At the r²SCAN+rVV10 level, triclinic C12H10Cl2NNaO5 [P-1] shows an electron effective mass in a direction tilted 3 degrees from the a axis of 4.3 m_0 and an electron effective mass at 3° from the b axis of 15 m_0. At the r2SCAN level, TiCoPdZn [P4mm] shows a 3d-projected electron count per Ti site in the occupied bands of 2.9, an E_F-referenced center of mass of the occupied Ti 3d partial DOS of -2.48 eV, a 3d-projected electron count per Co site in the occupied bands of 7.9, an E_F-referenced center of mass of the occupied Co 3d partial DOS of -2.41 eV, a 4d-projected electron count per Pd site in the occupied bands of 9.4 and an E_F-referenced center of mass of the occupied Pd 4d partial DOS of -3.85 eV. According to LDA, monoclinic HfZr2Se3S3 [Cm] (remark: doubtful) has an electron effective mass m* of 0.52 m_0. According to r2SCAN, tetragonal Cd2SnGeP4 [I-4] (T/K = 600) has a median phonon mean free path for heat conduction of 130 nm, a median speed of heat-carrying phonons of 2.4 km/s and a median τ of heat-carrying phonons of 48 ps. According to LDA, CdSn3Se2Te2 [R3m] (on the lattice of CdPb3Se2Te2) has a calculated direct band gap of 0.558 eV. At the r²SCAN+rVV10 level, tetragonal Ta2V2WFe [P4mm] (remark: doubtful) shows a volume of 14.8 A^3/atom. At the r2SCAN level, tetragonal Ca2NiCu3Ga4 [P-4m2] shows an EFG V_zz (Ca) of 0.51 ×10²¹ V/m², a Ca quadrupolar asymmetry parameter η_Q of 0.36, a modulus of the calcium nuclear quadrupole coupling e²Qq/h of 0.505 MHz and a highest Ca NQR frequency of 0.107 MHz. According to r2SCAN, monoclinic ZnInF5 [C2/c] has a rigidity modulus of 34.5 GPa, an elastic modulus (E) of 92.8 GPa, a Poisson's ratio (μ) of 0.35, a mass density of 4.84 g/cc, a bulk modulus of 99.3 GPa and a universal anisotropy of 2.7. According to r2SCAN, tetragonal CaPt3P [I4mm] has a spectral reflectance R(λ) at 450 nm of 52 %, a spectral reflectance R(λ) at 550 nm of 50 %, a spectral reflectance R(λ) at 633 nm of 57 % and a spectral reflectance R(λ) at 650 nm of 58 %. At the r2SCAN level, hexagonal ZrReSi [P-62m] shows a spectral reflectance R(λ) at 450 nm of 54 %, a spectral reflectance R(λ) at 550 nm of 53 %, a spectral reflectance R(λ) at 633 nm of 51 % and a spectral reflectance R(λ) at 650 nm of 51 %. According to r2SCAN, orthorhombic Mg5In4Ga2 [Pbam] has an EFG V_zz (Ga) of 3.14 ×10²¹ V/m², a Ga quadrupolar asymmetry parameter η_Q of 0.72, a modulus of the gallium nuclear quadrupole coupling e²Qq/h of 13.0 MHz and a highest Ga NQR frequency of 7.03 MHz. According to r2SCAN, rhombohedral Ca2Au15Sn2 [R-3m] has a calculated E_g of 0.00 eV. At the r²SCAN with HSE06 band edges level, the O vacancy (V_O) in orthorhombic MgTa2O6 [Pbcn] (Wyckoff 8d, x = 0.08, y = 0.12, z = 0.59) shows a zero-phonon line for hole capture in charge state +1 of 3.95 eV, a relaxation energy for hole capture in charge state +1 of 1.26 eV, an average phonon energy for hole capture in charge state +1 of 56 meV, a S (Huang–Rhys, lower bound) for h⁺ capture at q = +1 of 22.4, a classical barrier for nonradiative hole capture in charge state +1 of 1.43 eV and a free-to-bound emission peak (radiative hole capture, initial q = +1) of 2.69 eV. According to r2SCAN, orthorhombic MgGaO(BO3) [Pnma] (T/K = 300) has an ω at 50% κ_ph accumulation (100 nm grains) of 114 1/cm and an ω at 90% κ_ph accumulation (100 nm grains) of 296 1/cm. According to Boltzmann equation in PET-MAD, on a structure that the potential relaxed and DFT didn't, tetragonal Mg3As2 [I4_1/acd] (temperature: 300) has a relative coherence contribution to the lattice thermal conductivity at 300 K (BTE, machine-learned potential) of 13.74 %, a relative weight of the four-phonon channel in the scattering of phonons that carry heat, from MLIP-based Boltzmann transport at 300 K of 4.4 %, a κ-weighted median phonon MFP (MLIP, BTE, 300 K) of 109.6 nm, a phonon thermal conductivity along a at 300 K from the BTE with MLIP force constants of 3.19 W/m-K, a bb component of the lattice thermal conductivity tensor at 300 K (BTE with MLIP force constants) of 3.19 W/m-K and a lattice thermal conductivity κ_L in the c direction at 300 K from the phonon BTE with a machine learning interatomic potential of 2.66 W/m-K. According to r2SCAN, orthorhombic SrCuNpS3 [Cmcm] has a volume of 22.8 A^3/atom. According to r²SCAN+rVV10 shifted to the HSE06 gap, monoclinic Tl2PbIn2Br6 [C2/m] has a calculated blueshift of the absorption onset from the bandgap of 0.09 eV, a threshold energy for direct absorption of 10 per micrometer of 3.29 eV, an α_dir(589 nm) of 0.00 per μm and an ideal solar cell efficiency for a 0.5 μm thick absorber with direct absorption only of 10.5 %. According to HSE06, GeO2 [Pna21] (-0.5% uniaxial strain along [100]) has a calculated E_g of 5.68 eV. In the lab, unstrained GeO2 (rutile, P42/mnm) shows a band gap of 4.68 eV (10 K, optical absorption). According to PET-OMAD-S (machine-learned potential), orthorhombic WMoCuPt [Pmmm] has a lowest zone-center optical phonon frequency (negative if imaginary) of 101.8 1/cm. According to r2SCAN, a random substitutional alloy of Fe1.125Si1.875N4 [P6_3/m] has an average silicon–nitrogen nearest-neighbour (NN) separation of 1.74 Å and an average iron–nitrogen nearest-neighbour (NN) separation of 1.85 Å. At the r2SCAN level, YMg2AgAu4 [R-3m] shows an electronic density of states N(E_F) with SO coupling of 0.37 per eV per atom. At the r²SCAN+rVV10 level, trigonal GaSiSe3 [P-31m] shows an elastic modulus c11 of 128 GPa, an elastic modulus c12 of 43.0 GPa, an elastic modulus c13 of 8.2 GPa, an elastic modulus c33 of 34.0 GPa, an elastic modulus c44 of 6.4 GPa and an elastic modulus c15 of 0.9 GPa. According to r²SCAN+U, orthorhombic Ca2PuO4 [Pbam] has an avg. Bader charge (Ca) of 1.57 e, an avg. Bader charge (Pu) of 2.36 e and an avg. Bader charge (O) of -1.37 e. At the HSE06 level, InAlSTe [Pm] (-0.5% biaxial strain in the (001) plane) shows a calculated E_g of 1.18 eV.